Computed values

Formula; Space group; Case; Functional; Remark; Result; experiment
CuHgTaTe₄; I4̄, tetragonal; -; r²SCAN+rVV10; -; net moment 0.00 μB/atom; -
PbSnO₃; Pm3̄m, cubic; at 5 gigapascals; rev-vdW-DF2; -; computed smallest direct gap 2.799 eV; PbSnO3 (Fd-3m) at ambient pressure: band gap 2.8 eV (powder, UV-vis diffuse reflectance)
HfMoN; P3m1; -; r2SCAN; -; lowest optical phonon at the zone centre (negative if imaginary) 128.8 cm⁻¹; -
SiTe₂; I4̄2d, tetragonal; -; r²SCAN+rVV10; -; net moment 0.00 μB/atom; -
Co₆Ga₂Se₆S₃; F222, orthorhombic; -; r2SCAN; -; net moment 0.00 μB/atom; -
LiPdAlSi; F-43m; -; r2SCAN; -; "share of sunlight that a flat surface absorbs 48 %; plasmonic quality −ε1/ε2 at 633 nm 0.00; reflectance at 633 nm 47 %; transmittance of daylight through a film 10 nm thick 19 %; contrast of the reflectance between polarisations at 633 nm 0 points; mean ε2 of the transitions between bands from 800 to 2500 nm 16.6"; -
LuLaTe6; Amm2; sheet, 2 layers; PBE+D3(BJ); doubtful; cleavage energy 0.41 J/m2; -
beta-SiC; -; ε_[001] = +1%, uniaxial; PET-OMAD-S (machine-learned potential); -; "energy relative to the unstrained cell 0.996 meV/atom; uniaxial stress, positive in tension 3.075 GPa"; -